Computed values

## NaC2O2 (P21/c)
r2SCAN shifted to the HSE06 gap results
refractive index extrapolated to infinite wavelength: 1.77
clamped-ion dielectric permittivity ε(∞): 3.12
real refractive index (589 nm): 1.82
long-wavelength birefringence: 0.383
birefringence at 589 nm: 0.435
Abbe value: 17

## Rb4PoO4 (No. 2)
r2SCAN shifted to the HSE06 gap results
refractive index extrapolated to infinite wavelength: 1.83
clamped-ion dielectric permittivity ε(∞): 3.35
real refractive index (589 nm): 1.90
long-wavelength birefringence: 0.102
birefringence at 589 nm: 0.120
Abbe value: 14

## CdSbCl (No. 46)
r2SCAN+rVV10 shifted to the HSE06 gap results
refractive index extrapolated to infinite wavelength: 2.83
clamped-ion dielectric permittivity ε(∞): 8.01
real refractive index (589 nm): 3.09
long-wavelength birefringence: 0.270
birefringence at 589 nm: 0.678
direct absorption onset at α = 1 μm⁻¹: 0.85 eV

## Ho3NdS6 (No. 11)
r2SCAN shifted to the HSE06 gap results
refractive index extrapolated to infinite wavelength: 2.50
clamped-ion dielectric permittivity ε(∞): 6.24
real refractive index (589 nm): 2.67
long-wavelength birefringence: 0.025
birefringence at 589 nm: 0.037
direct absorption onset at α = 1 μm⁻¹: 2.47 eV

## SnFeMn2O6 (No. 1)
r2SCAN+U shifted to the HSE06 gap results
refractive index extrapolated to infinite wavelength: 2.36
clamped-ion dielectric permittivity ε(∞): 5.58
real refractive index (589 nm): 2.55
long-wavelength birefringence: 0.323
birefringence at 589 nm: 0.273
direct absorption onset at α = 1 μm⁻¹: 1.89 eV

## VOF3 (P21/c)
r2SCAN+rVV10 shifted to the HSE06 gap results
refractive index extrapolated to infinite wavelength: 1.76
clamped-ion dielectric permittivity ε(∞): 3.09
real refractive index (589 nm): 1.79
long-wavelength birefringence: 0.193
birefringence at 589 nm: 0.207
Abbe value: 34

## MoW2Se4S2 (No. 156)
r2SCAN+rVV10 shifted to the HSE06 gap results
refractive index extrapolated to infinite wavelength: 3.42
clamped-ion dielectric permittivity ε(∞): 11.7
real refractive index (589 nm): 4.22
long-wavelength birefringence: 0.735
birefringence at 589 nm: 1.497
direct absorption onset at α = 1 μm⁻¹: 1.89 eV

## AlLiNa2Sb2 (No. 72)
r2SCAN+rVV10 shifted to the HSE06 gap results
refractive index extrapolated to infinite wavelength: 2.96
clamped-ion dielectric permittivity ε(∞): 8.79
real refractive index (589 nm): 3.63
long-wavelength birefringence: 0.189
birefringence at 589 nm: 0.411
direct absorption onset at α = 1 μm⁻¹: 1.91 eV

## RhZnSr2O6 (No. 14)
r2SCAN shifted to the HSE06 gap results
refractive index extrapolated to infinite wavelength: 3.09
clamped-ion dielectric permittivity ε(∞): 9.53
real refractive index (589 nm): 2.17
long-wavelength birefringence: 0.034
birefringence at 589 nm: 0.265
direct absorption onset at α = 1 μm⁻¹: 1.40 eV

## barium erbium niobate (Ba2ErNbO6) (No. 225)
r2SCAN shifted to the HSE06 gap results
remark: 4f levels left out
refractive index extrapolated to infinite wavelength: 2.06
clamped-ion dielectric permittivity ε(∞): 4.23
real refractive index (589 nm): 2.11
Abbe value: 31
direct absorption onset at α = 1 μm⁻¹: 4.72 eV
computed onset–gap separation (E_onset − E_gap): 0.23 eV

## ordered Mg0.25Hg0.25Zn0.5S (No. 121)
r2SCAN shifted to the HSE06 gap results
refractive index extrapolated to infinite wavelength: 2.31
clamped-ion dielectric permittivity ε(∞): 5.35
real refractive index (589 nm): 2.45
long-wavelength birefringence: 0.003
birefringence at 589 nm: 0.002
direct absorption onset at α = 1 μm⁻¹: 2.71 eV

## KCuPuBr5 (C2/c)
r2SCAN+rVV10 shifted to the HSE06 gap results
refractive index extrapolated to infinite wavelength: 1.86
clamped-ion dielectric permittivity ε(∞): 3.46
real refractive index (589 nm): 1.95
long-wavelength birefringence: 0.056
birefringence at 589 nm: 0.089
direct absorption onset at α = 1 μm⁻¹: 2.77 eV

## MgVSi2O6 (C2/c)
r2SCAN+U shifted to the HSE06 gap results
refractive index extrapolated to infinite wavelength: 1.69
clamped-ion dielectric permittivity ε(∞): 2.86
real refractive index (589 nm): 1.71
long-wavelength birefringence: 0.014
birefringence at 589 nm: 0.015
Abbe value: 55

## Na4Ni5P6O22 (No. 14)
r2SCAN+U shifted to the HSE06 gap results
refractive index extrapolated to infinite wavelength: 1.65
clamped-ion dielectric permittivity ε(∞): 2.72
real refractive index (589 nm): 1.66
long-wavelength birefringence: 0.017
birefringence at 589 nm: 0.018
Abbe value: 60

## C8H16N4O2 (P21/c)
r2SCAN+rVV10 shifted to the HSE06 gap results
refractive index extrapolated to infinite wavelength: 1.65
clamped-ion dielectric permittivity ε(∞): 2.74
real refractive index (589 nm): 1.67
long-wavelength birefringence: 0.009
birefringence at 589 nm: 0.006
Abbe value: 63

## RhNaRb2Br6 (No. 164)
r2SCAN+rVV10 shifted to the HSE06 gap results
refractive index extrapolated to infinite wavelength: 1.89
clamped-ion dielectric permittivity ε(∞): 3.57
real refractive index (589 nm): 1.97
long-wavelength birefringence: 0.034
birefringence at 589 nm: 0.049
Abbe value: 14

## Rh3PdK3O8 (No. 166)
r2SCAN shifted to the HSE06 gap results
refractive index extrapolated to infinite wavelength: 2.46
clamped-ion dielectric permittivity ε(∞): 6.04
real refractive index (589 nm): 3.08
long-wavelength birefringence: 0.567
birefringence at 589 nm: 1.211
direct absorption onset at α = 1 μm⁻¹: 2.03 eV

## VSbS3 (Pnma)
r2SCAN+rVV10 shifted to the HSE06 gap results
refractive index extrapolated to infinite wavelength: 3.26
clamped-ion dielectric permittivity ε(∞): 10.6
real refractive index (589 nm): 3.65
long-wavelength birefringence: 0.179
birefringence at 589 nm: 0.667
direct absorption onset at α = 1 μm⁻¹: 1.45 eV

## SnSe5 (C2/m)
r2SCAN+rVV10 shifted to the HSE06 gap results
refractive index extrapolated to infinite wavelength: 4.04
clamped-ion dielectric permittivity ε(∞): 16.3
real refractive index (589 nm): 5.66
long-wavelength birefringence: 0.488
birefringence at 589 nm: 0.976
direct absorption onset at α = 1 μm⁻¹: 1.54 eV

## IrMgF6 (No. 149)
r2SCAN shifted to the HSE06 gap results
refractive index extrapolated to infinite wavelength: 1.65
clamped-ion dielectric permittivity ε(∞): 2.72
real refractive index (589 nm): 1.70
long-wavelength birefringence: 0.033
birefringence at 589 nm: 0.015
direct absorption onset at α = 1 μm⁻¹: 2.18 eV

## CsEuW2O8 (C2/c)
r2SCAN shifted to the HSE06 gap results
refractive index extrapolated to infinite wavelength: 2.04
clamped-ion dielectric permittivity ε(∞): 4.14
real refractive index (589 nm): 2.10
long-wavelength birefringence: 0.057
birefringence at 589 nm: 0.070
Abbe value: 17

## HgBiF5 (No. 15)
r2SCAN shifted to the HSE06 gap results
refractive index extrapolated to infinite wavelength: 1.77
clamped-ion dielectric permittivity ε(∞): 3.14
real refractive index (589 nm): 1.80
long-wavelength birefringence: 0.081
birefringence at 589 nm: 0.088
Abbe value: 36

## BiAsF8 (No. 11)
r2SCAN shifted to the HSE06 gap + spin-orbit coupling results
refractive index extrapolated to infinite wavelength: 1.60
clamped-ion dielectric permittivity ε(∞): 2.56
real refractive index (589 nm): 1.62
long-wavelength birefringence: 0.035
birefringence at 589 nm: 0.037
Abbe value: 45

## CrCeSr2O6 (No. 14)
r2SCAN+U shifted to the HSE06 gap results
refractive index extrapolated to infinite wavelength: 2.20
clamped-ion dielectric permittivity ε(∞): 4.85
real refractive index (589 nm): 2.34
long-wavelength birefringence: 0.084
birefringence at 589 nm: 0.136
direct absorption onset at α = 1 μm⁻¹: 2.76 eV

## C5H6AgNO3 (P21/c)
r2SCAN+rVV10 shifted to the HSE06 gap results
refractive index extrapolated to infinite wavelength: 1.73
clamped-ion dielectric permittivity ε(∞): 2.98
real refractive index (589 nm): 1.75
long-wavelength birefringence: 0.129
birefringence at 589 nm: 0.141
Abbe value: 42

## TiSrCsBr6 (No. 1)
r2SCAN+U+rVV10 shifted to the HSE06 gap results
refractive index extrapolated to infinite wavelength: 1.87
clamped-ion dielectric permittivity ε(∞): 3.50
real refractive index (589 nm): 1.93
long-wavelength birefringence: 0.049
birefringence at 589 nm: 0.060
direct absorption onset at α = 1 μm⁻¹: 2.82 eV

## Ge2ON2 (No. 9)
r2SCAN shifted to the HSE06 gap results
refractive index extrapolated to infinite wavelength: 1.96
clamped-ion dielectric permittivity ε(∞): 3.83
real refractive index (589 nm): 2.00
long-wavelength birefringence: 0.082
birefringence at 589 nm: 0.087
Abbe value: 36
measured: Ge2ON2 (phase not stated): refractive index 1.8 (film, GeO2 layer nitrided by long ammonia anneal)

## HgBa2AsP (No. 36)
r2SCAN+rVV10 shifted to the HSE06 gap results
refractive index extrapolated to infinite wavelength: 3.29
clamped-ion dielectric permittivity ε(∞): 10.8
real refractive index (589 nm): 3.95
long-wavelength birefringence: 0.101
birefringence at 589 nm: 0.524
direct absorption onset at α = 1 μm⁻¹: 0.96 eV

## Pb2Hg4O19N6 (No. 227)
r2SCAN shifted to the HSE06 gap results
refractive index extrapolated to infinite wavelength: 1.89
clamped-ion dielectric permittivity ε(∞): 3.56
real refractive index (589 nm): 1.94
Abbe value: 23
direct absorption onset at α = 1 μm⁻¹: 3.75 eV
computed onset–gap separation (E_onset − E_gap): 0.26 eV

## Sn3(PO4)F3 (R3)
r2SCAN shifted to the HSE06 gap results
refractive index extrapolated to infinite wavelength: 1.84
clamped-ion dielectric permittivity ε(∞): 3.38
real refractive index (589 nm): 1.89
long-wavelength birefringence: 0.005
birefringence at 589 nm: 0.012
Abbe value: 23
measured: size of the birefringence 0.027 (at 546 nm, polarizing microscope with Berek compensator)

## MnRbCsCl4 (No. 11)
r2SCAN+U+rVV10 shifted to the HSE06 gap results
refractive index extrapolated to infinite wavelength: 1.65
clamped-ion dielectric permittivity ε(∞): 2.71
real refractive index (589 nm): 1.67
long-wavelength birefringence: 0.011
birefringence at 589 nm: 0.012
Abbe value: 44

## ZrK2Te3O12 (No. 166)
r2SCAN shifted to the HSE06 gap results
refractive index extrapolated to infinite wavelength: 1.80
clamped-ion dielectric permittivity ε(∞): 3.26
real refractive index (589 nm): 1.84
long-wavelength birefringence: 0.043
birefringence at 589 nm: 0.049
Abbe value: 32